{"compound": "sulfuric acid monohydrate", "space_group": "P2₁/c", "method": "HSE06 hybrid DFT", "calculated minimum direct band gap [eV]": 7.88, "calculated band gap including spin-orbit coupling [eV]": 7.88}
{"compound": "NaLi2VBr6", "space_group": "R3", "method": "HSE06 hybrid DFT", "calculated minimum direct band gap [eV]": 2.64}
{"compound": "WO(P2O7)", "space_group": "Pnma", "method": "HSE06 hybrid DFT", "calculated minimum direct band gap [eV]": 3.54, "calculated band gap including spin-orbit coupling [eV]": 3.53, "calculated direct band gap with SOC [eV]": 3.53}
{"compound": "BaMg₂P₂", "space_group": "Fddd", "method": "HSE06 hybrid DFT", "calculated minimum direct band gap [eV]": 1.63, "calculated band gap including spin-orbit coupling [eV]": 1.58}
{"compound": "Gd2MgO2Se2", "space_group": "P42/nmc", "method": "HSE06 hybrid DFT", "calculated minimum direct band gap [eV]": 3.51}
{"compound": "Sc8C3O6", "space_group": "P-31m", "method": "HSE06 hybrid DFT", "calculated minimum direct band gap [eV]": 1.56}
{"compound": "C10H21ClCuN3Si", "space_group": "P-1", "method": "HSE06 hybrid DFT", "calculated minimum direct band gap [eV]": 5.11, "calculated band gap including spin-orbit coupling [eV]": 5.02}
{"compound": "hafnium silicate", "space_group": "I4₁/amd", "method": "HSE06 hybrid DFT", "calculated minimum direct band gap [eV]": 7.61, "ρ_calc [g/cm³]": 6.94, "energy relative to competing phases [meV atom⁻¹]": -22, "observed": "density = 7 g/cm³ (hafnon, zircon type)"}
{"compound": "Mg₂Zn₃SeS₄", "space_group": "I-4m2", "method": "r2SCAN meta-GGA", "calculated minimum direct band gap [eV]": 2.96}
{"compound": "CdPd₂PtO₆", "space_group": "Cmmm", "method": "HSE06 hybrid DFT", "calculated minimum direct band gap [eV]": 0.45, "calculated band gap including spin-orbit coupling [eV]": 0.28, "calculated direct band gap with SOC [eV]": 0.28}
{"compound": "Rb₂Pb₂O₃", "space_group": "I2₁3", "method": "HSE06 hybrid DFT", "calculated minimum direct band gap [eV]": 2.58, "calculated band gap including spin-orbit coupling [eV]": 1.88, "calculated direct band gap with SOC [eV]": 1.90}
{"compound": "magnesium germanium arsenide", "space_group": "I-42d", "method": "GW (G0W0 from r²SCAN)", "calculated minimum direct band gap [eV]": 1.70, "VBM quasiparticle weight Z": 0.76, "Z_CBM": 0.78, "calculated band gap including spin-orbit coupling [eV]": 1.65, "calculated direct band gap with SOC [eV]": 1.65}
{"compound": "Ca2Bi2O5", "space_group": "P-1", "method": "r2SCAN meta-GGA", "calculated minimum direct band gap [eV]": 3.18, "calculated band gap including spin-orbit coupling [eV]": 3.02}
{"compound": "BiClF₈", "space_group": "P-1", "method": "r²SCAN+rVV10", "calculated minimum direct band gap [eV]": 2.93, "calculated band gap including spin-orbit coupling [eV]": 2.95}
{"compound": "LiCo₂O₄", "space_group": "C2/c", "method": "HSE06 hybrid DFT", "calculated minimum direct band gap [eV]": 2.57}
{"compound": "C₂H₈N₄O₄S₂", "space_group": "P-1", "method": "r²SCAN+rVV10", "calculated minimum direct band gap [eV]": 3.34}
{"compound": "SrCaHgAs₂", "space_group": "Cmc2₁", "method": "HSE06 hybrid DFT", "calculated minimum direct band gap [eV]": 0.78, "calculated band gap including spin-orbit coupling [eV]": 0.73, "calculated direct band gap with SOC [eV]": 0.73}
{"compound": "C₂₄H₃₄CoN₂O₁₀", "space_group": "P-1", "method": "HSE06 hybrid DFT", "calculated minimum direct band gap [eV]": 4.25}
{"compound": "CaNiCo2O6", "space_group": "Pnma", "method": "HSE06 hybrid DFT", "calculated minimum direct band gap [eV]": 1.75}
{"compound": "KMgInCl₆", "space_group": "P-31c", "method": "HSE06 hybrid DFT", "calculated minimum direct band gap [eV]": 5.40, "calculated band gap including spin-orbit coupling [eV]": 5.39}
{"compound": "YZr₃Pt₄Sn₃Sb", "space_group": "P-43m", "method": "HSE06 hybrid DFT", "calculated minimum direct band gap [eV]": 1.31, "calculated band gap including spin-orbit coupling [eV]": 1.15}
{"compound": "LaMg2ZnP3", "space_group": "P63/mmc", "method": "HSE06 hybrid DFT", "calculated minimum direct band gap [eV]": 2.02, "calculated band gap including spin-orbit coupling [eV]": 1.08}
{"compound": "Na₃U₂TiS₆", "space_group": "C2/m", "method": "HSE06 hybrid DFT", "calculated minimum direct band gap [eV]": 0.64}
{"compound": "CaSb3F15", "space_group": "P212121", "method": "HSE06 hybrid DFT", "calculated minimum direct band gap [eV]": 5.86, "calculated band gap including spin-orbit coupling [eV]": 5.84, "calculated direct band gap with SOC [eV]": 5.85}
{"compound": "2H-cuprous chromite", "method": "HSE06 hybrid DFT", "calculated minimum direct band gap [eV]": 3.48, "observed": "CuCrO2 (R-3m): smallest direct gap = 3.24 eV (powder, 295 K, diffuse reflectance)"}
{"compound": "C₁₀H₁₃Cl₂N₃O₄", "space_group": "P-1", "method": "HSE06 hybrid DFT", "calculated minimum direct band gap [eV]": 4.37, "calculated band gap including spin-orbit coupling [eV]": 4.30}
{"compound": "CsRbNiCl₄", "space_group": "P2₁/m", "method": "HSE06 hybrid DFT", "calculated minimum direct band gap [eV]": 3.91}
{"compound": "BaMgAsF", "space_group": "P4/nmm", "method": "HSE06 hybrid DFT", "calculated minimum direct band gap [eV]": 2.20, "calculated band gap including spin-orbit coupling [eV]": 2.10}
{"compound": "Cs₃La₂DyS₆", "space_group": "C2/m", "method": "HSE06 hybrid DFT", "remark": "4f levels left out", "calculated minimum direct band gap [eV]": 3.39}
{"compound": "CaAgMg₂GaTe₅", "space_group": "C222₁", "method": "HSE06 hybrid DFT", "calculated minimum direct band gap [eV]": 2.11, "calculated band gap including spin-orbit coupling [eV]": 1.89}
{"compound": "BaMgBe₂F₈", "space_group": "C2/m", "method": "HSE06 hybrid DFT", "calculated minimum direct band gap [eV]": 9.24, "calculated band gap including spin-orbit coupling [eV]": 9.24}
{"compound": "BaCaZnSb₂", "space_group": "Cmc2₁", "method": "HSE06 hybrid DFT", "calculated minimum direct band gap [eV]": 0.77, "calculated band gap including spin-orbit coupling [eV]": 0.36, "calculated direct band gap with SOC [eV]": 0.70}